Formula  Space group  System  observed  Method  Remark  Result
KC3H  Imma  -  -  r2SCAN  -  formation enthalpy 0.1 eV per atom
BaAl2O(BO3)2  R32  -  -  r2SCAN  -  ∂Pa/∂T at constant strain at 300 K -0.45 MPa/K; temperature derivative of thermal pressure in the b direction at 300 K -0.45 MPa/K; thermal pressure coefficient along the c axis at 300 K -0.74 MPa/K
Li4CrReO6  C2  -  -  r2SCAN+U shifted to the HSE06 gap  -  refractive index at 589 nm in a direction 32° from the b axis 1.10; refractive index at 589 nm nearly normal to the ab plane 1.71; refractive index n at 32° from [100] (λ = 589 nm) 2.23
Ta5Ni  C2/m  -  -  r2SCAN  -  bulk modulus 207 GPa
junction between InGaP (In fraction 0.5625) and InAlP (In fraction 0.375), coherently strained to (001)-oriented GaAs  -  -  -  HSE06 + SOC  -  conduction band discontinuity ΔEc (positive if higher in In0.375Al0.625P) -0.047 eV; valence band discontinuity ΔEv (positive if higher in In0.5625Ga0.4375P) 0.353 eV; calculated band gap Eg of In0.5625Ga0.4375P 1.835 eV; calculated band gap Eg of In0.375Al0.625P 2.141 eV
ZrV2S4Se2  P-3m1  -2.25% biaxial strain in the (0001) plane  -  rVV10  -  mean density of states in a window of roughly ±0.2 eV centred on EF 0.396 states/eV per atom; DOS spin polarization near EF 52.95 %; maximum local spin moment 1.026 μ_B; E_strained − E_unstrained 9.130 meV per atom; average in-plane stress (tensile positive) -3.225 GPa
Nd2Cu2Cd  Cmmm  -  -  r2SCAN  -  plasma energy 3.86 eV; rms electron group velocity at EF 4.14 ×10⁵ m/s; ρ0 × λ 14.9 ×10⁻¹⁶ Ω m²; lowest free-carrier plasma energy 3.20 eV; largest principal plasma frequency 4.36 eV; product of bulk resistivity and mean free path (ρ0λ) along the optimal axis 12.3 ×10⁻¹⁶ Ω m²
AcH(CN2)  Cmcm  -  -  r2SCAN  -  effective mass of electrons along the crystallographic c axis 0.73 m0; electron effective mass along the b axis 0.94 m0; electron effective mass along a 1.0 m0
ScCoRuAl  F-43m  -  -  r2SCAN  metallic, and in good metals electrons carry most of the heat  ratio of bulk to shear moduli (K/G) 1.94; longitudinal wave speed cL 5.70 km s⁻¹; transverse elastic wave velocity vt 3.15 km s⁻¹; average sound speed v_avg 3.51 km s⁻¹; Debye characteristic temperature 432 K; κ_min 1.1 W/mK
HfAl2Si  Cmcm  -  -  r2SCAN  -  width of the hyperbolic frequency range 0.00 eV; mean imaginary dielectric constant ε₂ due to interband transitions at wavelengths of 800 to 2500 nm 34
PtSn4S10  P-3m1  -  -  LDA  -  direction-averaged hole mass mh (harmonic mean) 1.998 m0
Zr4PSe5  C2/m  -  -  r2SCAN  -  minimum zirconium–phosphorus bond distance d_min 2.57 Å; minimum zirconium–selenium bond distance d_min 2.67 Å
CuGaRhS4  P4122  -  -  r2SCAN  -  electronic DOS at the Fermi energy 0.88 per eV per atom
Cs3NpPu2Se6  C2/m  -  -  r2SCAN+rVV10  -  formation enthalpy -1.8 eV per atom
ecandrewsite (ZnTiO3)  -  electrons  -  PBEsol on HSE06 bands  At their thermal speed the carriers would travel less than 0.5 nm between collisions, so transport in bands, which the calculation assumes, doesn't hold  carrier drift mobility (300 K) 3.2 cm²/(V s); weighted mobility (T = 300 K) 160 cm²/(V s); D(300 K) 0.083 cm²/s; momentum scattering time (300 K) 5.9 fs; acoustic-mode share of the electrical resistance to the nearest 5 per cent 5; conductivity effective mass at 300 K 3.3 m0
Rb3Pb2SnCl9  P-3m1  119Sn Mössbauer spectrum  -  r2SCAN+rVV10  -  chemical isomer shift of tin relative to SnO2 or CaSnO3 4.25 mm/s; tin quadrupole splitting Δ 0.13 mm/s; electric field gradient (EFG) Vzz at tin nuclei -1.61 ×10²¹ V/m²; tin electric field gradient (EFG) asymmetry parameter 0.00
In3SeS3  I-43m  -  -  r2SCAN  -  V/N 23 Å^3/atom
8H-ZnS  -  (11-20) biaxial strain, ε = -0.8%  unstrained ZnS (8-layer polytype, P63mc): volume 19.71 Å³/atom (diffraction)  r2SCAN  -  V/N 19 Å^3/atom
K4CuP2S8  P-1  -  -  r2SCAN+rVV10  -  energy above the convex hull 7 meV per atom; cohesive energy 3.58 eV per atom; theoretical density 2.37 g cm⁻³
NiAu2Ga2  P21/m  -  -  r2SCAN  -  ε′(633 nm) -8.4; optical dielectric constant (imaginary part, 633 nm) 22
KYbP2O7  P21/c  -  -  r2SCAN shifted to the HSE06 gap  -  long-wavelength index of refraction 1.51; electronic contribution to the dielectric constant 2.27; RI at 589 nm 1.51; optical birefringence (λ → ∞) 0.014; birefringence at 589 nm 0.015; Abbe number 93
CdTiTa  P4/nmm  -  -  r2SCAN  -  theoretical density 10.17 g cm⁻³; average nearest-neighbor distance 2.854 Å; unit cell dimension a 3.301 Å; c 10.22 Å; ⟨dNN⟩ (Cd site, 13-fold coordination) 3.112 Å
C14H24Ge2  C2/m  -  -  r2SCAN+D3(BJ)  -  formation enthalpy -0.1 eV per atom
Ti4RhCu  Cmmm  -  -  r2SCAN  -  3d-projected electron count per Ti site in the occupied bands 2.9; Ti 3d-band center vs. EF (occupied states) -1.57 eV; 4d-projected electron count per Rh site in the occupied bands 8.4; Rh 4d-band center vs. EF (occupied states) -3.43 eV; 3d-projected electron count per Cu site in the occupied bands 9.7; Cu 3d-band center vs. EF (occupied states) -3.63 eV
Nb5Ir  Cmmm  -  -  LDA  -  mean density of states in a window of roughly ±0.2 eV centred on EF 0.606 states/eV per atom
Sr2PrCu2GaO7  Ima2  -  -  r2SCAN+U  4f levels left out  energy above the convex hull 0.0 meV per atom; theoretical density 5.94 g cm⁻³; net magnetisation without the 4f contribution 0.00 μB per formula unit
CdBeSe2  Pmc2_1  temp. 600 K  -  r2SCAN  -  intragrain lattice thermal conductivity along a for a grain size of 100 nm 3.1 W/mK; lattice thermal conductivity along the b axis within a single 100 nm grain 1.8 W/mK; intragranular κ_lat along the c axis (grain size 100 nm) 1.8 W/mK
SrRhGa2  Cmcm  -  -  r2SCAN  -  elastic constant C44 29.3 GPa; elastic constant C55 51.8 GPa; elastic constant C66 20.2 GPa
Pt5InBi  P4/mmm  -  -  r2SCAN  -  interband imaginary permittivity ε″ at 0.5 eV 79; interband imaginary permittivity ε″ at 0.75 eV 59; interband imaginary permittivity ε″ at 1 eV 73; interband imaginary permittivity ε″ at 1.25 eV 50; interband imaginary permittivity ε″ at 1.5 eV 39; interband imaginary permittivity ε″ at 2 eV 30
MnFe2Ge3  Cmmm  (041) surface  -  r2SCAN  -  specific surface energy 1.4 J/m2
Ta5Al3C  P6_3/mcm  -  -  r2SCAN  -  EPC constant λ 0.37; percentage of the electron-phonon coupling constant λ from the three lowest branches 14 %; SC transition temperature (Tc) 0.15 K; anisotropic superconducting transition temperature 0.19 K; Tc^McMillan 0.16 K; Allen–Dynes Tc 0.17 K
Y8Sn5P  I-4  -  -  r2SCAN  -  elastic constant C16 -8.7 GPa